First-principles data

| crystal | symmetry | system | observed | theory | mean atomic volume [Å³ per atom] |
|---|---|---|---|---|---|
| monoclinic Sr3Ge3Si | No. 12 | - | - | r²SCAN | 26.6 |
| Ge2Si | I4/mmm | started as MoSi2 type | - | GFN1-xTB (tight binding) | 21.1 |
| tetragonal Zr2Ni2AlSb | No. 122 | - | - | r²SCAN | 18.2 |
| HfZr7C4N | R3m | - | - | GGA-PBEsol | 15.3 |
| K3TlSc2O6 | C2/m | - | - | r²SCAN | 14.3 |
| hexagonal WN2 | No. 187 | - | WN2 (R-3m): volume = 13.18 Å³/atom (diffraction) | MS1 | 9.6 |
| monoclinic C10H6I2 | No. 9 | - | volume = 13.68 Å³/atom (100 K, diffraction) | r²SCAN+rVV10 | 13.4 |
| rhombohedral La2PbSnO6 | No. 148 | - | - | PBEsol+D3(BJ) | 15.7 |